Computed values

Rb₃GdSc₂O₆ (rubidium gadolinium scandium oxide) (C2/m, #12) / an estimate of Ce³⁺'s light (r²SCAN+U ΔSCF and a learned potential's force constants, scaled to measurement) / estimated Ce³⁺ 5d→4f emission energy: 1.64 eV
LiSrAlN₂ (lithium strontium aluminum nitride) (P2₁/c, #14) / an estimate of Ce³⁺'s light (r²SCAN+U ΔSCF and a learned potential's force constants, scaled to measurement) / estimated Ce³⁺ 5d→4f emission energy: 1.72 eV